First-principles data

Formula	Space group	Case	Method	Remark	top zone-centre optical mode [cm⁻¹]	lab value
LaZnSi	P63/mmc, no. 194	-	PET-OMat-S (machine-learned potential)	without LO-TO splitting	316	-
Hf2SnS5Te	P1, no. 1	-	PET-MAD-S 1.6+D3(BJ) (machine-learned potential)	without LO-TO splitting	327	-
Tl2Ti4O9	C2/m, no. 12	-	DFT (r2SCAN)	has imaginary modes; without LO-TO splitting	904	-
SrC2O2N2 (strontium cyanate)	R3c, no. 161	-	DFT (r2SCAN)	without LO-TO splitting	1576	-
Sc3YO	Pm-3m, no. 221	under an applied pressure of 0.5 GPa	hybrid DFT (HSE06)	without LO-TO splitting	230	-
CuPb2As3	Cc	-	PET-MAD-S 1.6 (machine-learned potential)	without LO-TO splitting	241	-
TiNi2	Fd-3m, no. 227	-	EAM (force field)	without LO-TO splitting	404	-
Zr3Ir2PdAl3	P-62m	-	DFT (PBEsol)	without LO-TO splitting	330	-
PdNi2Ge4	R-3m	-	DFT (r2SCAN)	without LO-TO splitting	265	-
Pb5Se4Te	R3m	-	DFT (r2SCAN)	without LO-TO splitting	167	-
Lu2N	R-3m, no. 166	in the Y2N lattice	rVV10	without LO-TO splitting	322	-
SrBiMnFeO6	R3, no. 146	-	r2SCAN+U	without LO-TO splitting	673	-
tetragonal zircon bismuth orthovanadate	I41/amd, no. 141	+1.6% uniaxial strain parallel to [100]	PBE0	without LO-TO splitting	901	unstrained BiVO4 (I41/amd): highest zone-centre phonon 858 cm⁻¹ (Raman)
Na2Be2PAs	P-6m2, no. 187	-	DFT (PBEsol)	without LO-TO splitting	628	-
Cd2SeTe	P-4m2	+1% uniaxial strain along [100]	DFT (r2SCAN)	without LO-TO splitting	165	-
pyrochlore yttrium dititanate	Fd-3m, no. 227	-	HSEsol	without LO-TO splitting	816	-
Cu2ZnSnSe3Te	Cm	-	DFT (r2SCAN)	without LO-TO splitting	220	-
LaCuMnSe3	P21/m	-	DFT (r2SCAN)	without LO-TO splitting	190	-
CoNi4	R-3m	-	EAM (force field)	without LO-TO splitting	305	-
Ba2MnHfSe5	Cmc21, no. 36	-	r2SCAN+rVV10	without LO-TO splitting	269	-
AgNiScF6	P-31c, no. 163	-	r2SCAN+U	without LO-TO splitting	538	-
NbCoNi	Cmcm, no. 63	-	HISS	without LO-TO splitting	328	-
MgPt2Al	I4/mmm, no. 139	-	PET-OMat-S (machine-learned potential)	without LO-TO splitting	333	-
SnPbSi2S6	P312, no. 149	-	DFT (LDA)	without LO-TO splitting	556	-
LaCuTe	P-6m2	-	DFT (r2SCAN)	without LO-TO splitting	193	-
Fe2Pt3Ni3	Cm, no. 8	-	PET-OMat-S (machine-learned potential)	without LO-TO splitting	284	-
orthorhombic rhenium dioxide	-	-	DFT (r2SCAN)	without LO-TO splitting	812	-
In4P2AsSb	P-42m, no. 111	-	DFT (LDA)	without LO-TO splitting	303	-
Ca4Bi2O9	P-3c1, no. 165	-	DFT (r2SCAN)	without LO-TO splitting	604	-
Au5Bi	P2/m	-	DFT (PBEsol)	without LO-TO splitting	125	-
chalcopyrite InGaP2	-	-	DFT (r2SCAN)	without LO-TO splitting	372	InGaP2 (alloy, F-43m): highest zone-centre phonon 372 cm⁻¹ (infrared transmission)
argyrodite Li6O(PO4)Cl	-	-	DFT (r2SCAN)	has imaginary modes; without LO-TO splitting	1040	-